Simulation summary

| Crystal | Symmetry | Case | Functional | Remark | Result | measured |
|---|---|---|---|---|---|---|
| Ba2Mg5Ag3 | Ibam | - | r2SCAN meta-GGA | - | nearest neighbours (Mg–Ag) 2.79 Å; nearest neighbours (Ba–Ag) 3.56 Å | - |
| BrHg₃Sb | R3̄c | - | r2SCAN+rVV10 | - | calculated band gap with spin-orbit coupling 0.00 eV | - |
| CoGeHPa | P6̄m2 | - | r2SCAN meta-GGA | - | mean Bader charge (Pa) 1.71 e; mean Bader charge (Co) -0.37 e; mean Bader charge (Ge) -0.89 e; mean Bader charge (H) -0.46 e | - |
| strontium thallium nitride Sr₄Tl₂N | I4₁/amd | - | r2SCAN meta-GGA | - | states at the Fermi level per eV per atom of its element (Sr 4d) 0.34; states at the Fermi level per eV per atom of its element (Tl 6s) 0.009; states at the Fermi level per eV per atom of its element (Tl 6p) 0.78; states at the Fermi level per eV per atom of its element (N 2p) 0.048 | - |
| bismuth cobalt manganese oxide Bi₂CoMnO₆ | R3 | - | r2SCAN+U, at 0 K, by one route | - | spontaneous polarisation 82.3 μC/cm² | - |
| intermetallic SrY₃Al₈ | R3m | - | r2SCAN meta-GGA | - | absorption of a small sphere in water (400 to 700 nm) 13 μm²/μm³; absorption of a small sphere in water (700 to 1350 nm) 4.9 μm²/μm³ | - |
| RaCuAmS3 | Cmcm | - | r2SCAN meta-GGA | - | nearest neighbours (Cu–S) 2.33 Å; nearest neighbours (Am–S) 2.74 Å; nearest neighbours (Ra–S) 3.27 Å | - |
| beryllium aluminum oxide BeAl₁₀O₁₆ | R3m | - | HSE06 hybrid DFT | - | calculated least direct gap 6.41 eV | - |
| Ba₂CaOSb₂Sr | Immm | - | r2SCAN+rVV10 | - | isochoric specific heat at 298 K 0.253 J/(g K) | - |
| barium yttrium zirconium oxide Ba₃YZr₂O₉ | P3̄m1 | - | r2SCAN meta-GGA | - | field gradient Vzz (Y) -1.24 ×10²¹ V/m²; field gradient's asymmetry (Y) 0.00; field gradient Vzz (Zr) 0.47 ×10²¹ V/m²; field gradient's asymmetry (Zr) 0.00; quadrupole coupling size (Zr) 1.98 MHz; highest NQR line (Zr) 0.595 MHz | - |
| FePt2Zn | P4/mmm | - | r2SCAN meta-GGA | - | sizes of spin moments (with spin-orbit coupling, Fe) 3.34 μB; sizes of spin moments (with spin-orbit coupling, Pt) 0.24 μB; net spin moment (with spin-orbit coupling) 3.70 μB per formula unit | - |
| CaAl2Si2-type As₂BaMg₂ | - | - | r2SCAN+rVV10 shifted to the HSE06 gap | - | refractive index at long wavelengths 2.82; electronic permittivity 7.96; refractive index at 589 nm 3.41; birefringence at long wavelengths 0.061; birefringence at 589 nm 0.093; onset of direct absorption at 1 per μm 2.24 eV | - |
| P63/mmc Ti3Al(0001) on Fm-3m NaCl(110) | - | - | r2SCAN+rVV10 | this method failed a lab check: work of separation | work of separation 0.814 J/m² | - |
| CuC₄N₁₀H₁₀Br₂ | P1̄ | - | r2SCAN+rVV10 shifted to the HSE06 gap | - | onset of direct absorption at 1 per μm 3.21 eV; calculated onset above band gap 0.19 eV; onset of direct absorption at 10 per μm 4.42 eV; direct absorption at 589 nm 0.00 per μm; efficiency of an ideal solar cell 0.5 μm thick by direct absorption 1.4 % | - |
| C17H15NO | P-1 | - | r2SCAN+rVV10 shifted to the HSE06 gap | - | onset of direct absorption at 1 per μm 3.84 eV; calculated onset above band gap 0.05 eV; onset of direct absorption at 10 per μm 3.88 eV; direct absorption at 589 nm 0.00 per μm; efficiency of an ideal solar cell 0.5 μm thick by direct absorption 0.2 % | - |
| intermetallic Ir₂PdLi₃ | Cmmm | - | r2SCAN meta-GGA | - | density 11.38 g/cm³; mean distance to the nearest neighbour 2.444 Å; lattice constant a 4.228 Å; lattice constant c 2.775 Å; mean distance from the Li site to its 8 nearest neighbours 2.543 Å | - |
| AgSbS2 | Pnma | at 300 K | r2SCAN+rVV10 | - | lattice thermal conductivity 0.79 W/(m K); isotopically pure lattice thermal conductivity 0.80 W/(m K); lattice thermal conductivity in 100 nm grains 0.71 W/(m K); lattice thermal diffusivity 0.47 mm²/s; isochoric heat capacity 1.68 MJ/(m³ K); heat capacity weighted anharmonic linewidth percent of frequency 8.0 | AgSbS2 (alloy, Fm-3m): thermal conductivity 0.4 W/(m K) (300 K) |
| intermetallic Ba₂MgSn | Fm3̄m | - | r2SCAN meta-GGA | - | states at the Fermi level 0.18 per eV per atom | - |
| XeCl2 | I4/mmm | - | HSE06+D3 | doubtful: two programs disagree under rVV10 | mean distance from the Cl site to its first shell of neighbours 1.971 Å | - |
| Mg2Ru2Ga3 | C2/m | - | r2SCAN meta-GGA | - | density of states within about 0.2 eV of the Fermi level 0.444 states/eV per atom | - |
| magnesium beryllium telluride MgBe₂Te₃ | Cc | Te-site vacancy, position 4a, x/a = 0.36, y/b = 0.23, z/c = 0.63 | DD-RSH-CAM | further charges may be stable | transition level above valence band (+2/0) 1.61 eV; transition level below conduction band (+2/0) 1.49 eV; transition level above valence band (0/-1) 2.64 eV; transition level below conduction band (0/-1) 0.45 eV; transition level above valence band (-1/-2) 2.65 eV; transition level below conduction band (-1/-2) 0.44 eV | - |
| silver palladium sulfide AgPd₂S₄ | Fd3̄m | - | r2SCAN meta-GGA | - | interband ε2 (0.5 eV) 28; interband ε2 (0.75 eV) 9.3; interband ε2 (1 eV) 4.2; interband ε2 (1.25 eV) 9.4; interband ε2 (1.5 eV) 19; interband ε2 (2 eV) 19 | - |
| Ba8Sb5Br | I-4 | - | r2SCAN+rVV10 | - | energy above hull 0.0 meV/atom; cohesive energy 3.86 eV/atom; density 5.24 g/cm³; formation energy with spin-orbit coupling -1.485 eV/atom | - |
| CdS₃Te₂Zn₄ | R3m | biaxially strained by +0.75% in the (112̄0) plane | PET-OMAD-S (machine-learned potential) | - | lowest optical phonon at the zone centre (negative if imaginary) 25.43 cm⁻¹ | - |